Simulation summary

Formula	Symmetry	System	Functional	Remark	Result	experimental value
Ge₃TeSe₂	P3m1, no. 156	at 300 K	r²SCAN+rVV10	-	cubic forces at classical thermal displacements percent of harmonic 21; four phonon percent of heat carrying phonons scattering 10; tunnelling percent of conductivity 10	-
PtNi₆V	P6̄m2, no. 187	-	r²SCAN	-	site moments (V) -1.00 μB; site moments (Pt) 0.19 μB	-
Al₇Ir	Pmmm, no. 47	-	r²SCAN	-	density 5.226 g/cm³; mean distance to the nearest neighbour 2.683 Å; lattice constant a 2.856 Å; lattice constant b 3.826 Å; lattice constant c 11.08 Å; mean distance from the Ir site to its 12 nearest neighbours 2.727 Å	-
Pt7Ni	Fm-3m	-1% uniaxial strain along [111]	PBEsol+DMFT	-	largest lasting moment of a d shell in the paramagnet 0.770 μB; largest instantaneous moment of a d shell 1.053 μB	-
Fe₄ScYB₄	P4/mmm, no. 123	-	r²SCAN	-	resistivity times mean free path along worst axis 78.2 ×10⁻¹⁶ Ω m²	-
NbP₄O₁₂	C2/c, no. 15	at 300 K	r²SCAN	-	frequency below which heat is carried (50%) 51 cm-1	-
C₂₄H₁₆CuF₆O₄	P1̄, no. 2	-	r²SCAN+rVV10	-	magnetic moment 0.02 μB per atom	-
La2Pd3AuSb4	P-4m2	-	r²SCAN	-	field gradient Vzz (La) -0.97 ×10²¹ V/m²; field gradient's asymmetry (La) 0.49; quadrupole coupling size (La) 4.85 MHz; highest NQR line (La) 1.01 MHz	-
GaZr₄C₃	P6₃/mmc, no. 194	-	r²SCAN	-	bulk modulus 168 GPa	-
orthorhombic silicon disulfide	-	-3% biaxial strain in the (010) plane	rev-vdW-DF2	-	volume 23.4 Å³ per atom	unstrained SiS2 (Ibam): volume 24.65 Å³/atom (diffraction)
Zn₆CdSe₃Te₄	R3m, no. 160	neutral Te-on-Se antisite (Te_Se) (site 1 of 3), 42-atom cell, from the pure elements	r²SCAN+SOC	doubtful: it includes the strain energy of another functional's geometry	formation energy 0.39 eV	-
Au₈Pt₄Ca	I4/mmm, no. 139	-	r²SCAN	-	calculated band gap with spin-orbit coupling 0.00 eV	-
SnPd₈Mg₂	C2/m, no. 12	-	r²SCAN	-	states at the Fermi level 0.33 per eV per atom	-
Ga₄LaCa₂	Immm, no. 71	-	r²SCAN	-	lowest plasma frequency of any direction 1.61 eV; highest plasma frequency of any direction 3.51 eV; plasma frequency along a 3.03 eV; plasma frequency along b 3.51 eV; plasma frequency along c 1.61 eV; root-mean-square Fermi velocity 3.95 10⁵ m/s	-
melt-quenched amorphous Si₀.₇₇Sr₀.₁₄Mg₀.₀₉O₁.₄₂N₀.₂₃	-	-	r²SCAN	a learned potential made the glass	formation energy -2.680 eV/atom	-
Bi₂Pb₄Te₂Se₅	R3̄m, no. 166	-	r²SCAN+rVV10	-	field gradient's asymmetry (Bi) 0.00; field gradient Vzz (Te) -3.57 ×10²¹ V/m²; field gradient's asymmetry (Te) 0.00	-